| Compound | Symmetry | Case | experiment | Theory | Remark | Result |
|---|---|---|---|---|---|---|
| BiGaO3 | R3c | - | - | r²SCAN | - | highest piezoelectric coupling k² for thickness-longitudinal vibration 39.6 %; piezoelectric charge coefficient d_33 along the direction of its maximum 188.9 pC/N; maximum longitudinal piezoelectric stress coefficient 5.13 C/m2; highest e31,f of a substrate-clamped film 9.03 C/m2; maximum piezoelectric voltage constant g_33 150.2 mV m/N; largest ratio of the squared effective piezoelectric coefficient e31,f to the absolute permittivity 95.9 GPa |
| Li2ZnF4 | C2/m | - | - | r²SCAN | without LO-TO splitting | highest optical phonon frequency at Γ 578 cm^-1 |
| TiMoCu2 | Pmmm | - | - | PET-OMat-S (machine-learned potential) | - | average volume per atom 14 A^3/atom |
| cubic perovskite KZnF3 | - | - | - | r²SCAN | - | theoretical band gap 4.6 eV |
| D019 MoIr3 | - | - | a = 5.487, c = 4.385 Å (diffraction) | GGA-PBEsol | - | lattice parameter along the a axis 5.481 Å; c-axis length 4.370 Å; ρ 19.65 g/cc; avg. NN distance r_NN 2.697 Å |
| MgHgS2 | P-4m2 | -2% biaxial strain in the (001) plane | - | GGA-PBEsol | - | E_strained − E_unstrained 2.922 meV atom⁻¹; average in-plane normal stress (+ tensile, − compressive) -0.977 GPa |
| CaHgPb6 | Fm-3m | - | - | PBEsol with the coupling to phonons | - | Sommerfeld coefficient 13.01 mJ/(mol K²) |
| Zr2Cd | I4/mmm | - | - | GGA-PBEsol | - | line resistivity at 8 nm linewidth and 300 K (square cross-section) 40.4 μΩ-cm |
| YbZnSi | P63/mmc | - | - | HSE | - | theoretical band gap 0.0 eV |
| MgCuO2 | P-4m2 | - | - | GGA-PBEsol | - | wavenumber of the lowest-lying optical phonon at the Brillouin zone centre (negative if imaginary) 197.7 cm^-1 |
| NiAs-type SnCu | P63/mmc | -1.2% biaxial strain in the (0001) plane | - | GGA-PBEsol | - | ε_zz (z normal to the (0001) plane) 0.750 % |
| HfTi3O8 | Immm | +3.6% biaxial strain in the (001) plane, other dimensions held | - | GFN1-xTB (tight binding) | - | direction-averaged hole mass m_h (harmonic mean) 0.833 mₑ; E_strained − E_unstrained 27.13 meV atom⁻¹; average in-plane normal stress (+ tensile, − compressive) 11.19 GPa |
| In2AlN3 | I-4m2 | - | - | GGA-PBEsol | - | electron band mass 0.08 mₑ |
| CeIrPt2Si2 | Cmmm | - | - | GGA-PBE | - | ρ 12.46 g/cc; E_hull (compound itself excluded from the hull) 159 meV atom⁻¹; atomisation energy per atom 6.16 eV/atom; Fermi-level density of states 1.97 per eV per atom |
| Ni4Pt2GaTe2 | I4mm | - | - | PBEsol, harmonic | - | PBEsol frequency of the lowest zone-center optical mode (imaginary given as negative) 64 cm^-1; PBEsol maximum zone-center phonon frequency without the nonanalytic term 252 cm^-1; lowest phonon frequency at cell-doubling q-points (PBEsol, negative if imaginary) -36 cm^-1; largest imaginary phonon frequency from PBEsol (shown as negative, 0 if none) -36 cm^-1; maximum phonon frequency (PBEsol) 261 cm^-1 |
| TiNiSi | F-43m | +2.4% uniaxial strain along [001] | - | GW (G0W0 from PBE) | - | theoretical E_g (direct) 2.037 eV |
| tetragonal PrVO4 | I41/amd | - | - | r²SCAN | - | maximum directional lattice thermal conductivity at 300 K from the Boltzmann transport equation with r2SCAN 11.32 W/m·K; Λ_50 at 300 K (phonon BTE, r2SCAN) 46.5 nm; direction-averaged phonon thermal conductivity of the isotopically pure crystal at 300 K from the Boltzmann transport equation with r2SCAN 9.31 W/m·K; four-phonon contribution to the total scattering rate of heat-carrying phonons at 300 K (BTE, r2SCAN) 8 %; BTE-calculated LTC along the a axis at 300 K using r2SCAN 8.30 W/m·K; lattice thermal conductivity along the b axis at 300 K (BTE, r2SCAN) 8.30 W/m·K |
| PtTeI8 | C2 | - | - | optB86b-vdW | - | average volume per atom 37 A^3/atom |
| TiCrGe | P-62m | double counting: fixed, kelvin: 600 | - | PBEsol+DMFT at 600 K with a fixed double counting, paramagnetic | - | E_g (DMFT, paramagnetic) 0.0 eV; DMFT mass renormalization 2.7; DMFT electronic specific heat coefficient per formula unit 43.6 mJ/(mol K²); local magnetic moment at long times in dynamical mean-field theory 1.7 Bohr magnetons; DMFT instantaneous local magnetic moment 2.61 Bohr magnetons |
| Cs3Au3Sb2 | R-3m | - | - | an independent-particle absorption spectrum (r2SCAN, shifted to HSE06's gap) | - | electronic contribution to the relative permittivity at the independent-particle level 7.62; polarization anisotropy of the absorption onset 0.02 eV; theoretical offset of the absorption edge above E_g 0.08 eV |
| TaI4Br | P-1 | - | - | r2SCAN+rVV10 | - | ρ 5.66 g/cc; E_hull (compound itself excluded from the hull) 11 meV atom⁻¹; atomisation energy per atom 3.23 eV/atom |
| SrCaO2 | P-6m2 | (11-20) facet, 3.4 Å film | - | HSE06+D3(BJ) | - | theoretical E_g (direct) 1.553 eV |
| TaNbN | P3m1 | - | - | r²SCAN | - | wavenumber of the lowest-lying optical phonon at the Brillouin zone centre (negative if imaginary) 116.8 cm^-1 |
| K4ZnAs2 | R-3m | at 1 GPa | - | GGA-PBEsol | doubtful | direction-averaged hole mass m_h (harmonic mean) 2.179 mₑ |